Cs
Electron affinity: 0.47 eV

Y
Electron affinity: 0.31 eV

Yb
Electron affinity: no stable anion

Se
Electron affinity: 2.02 eV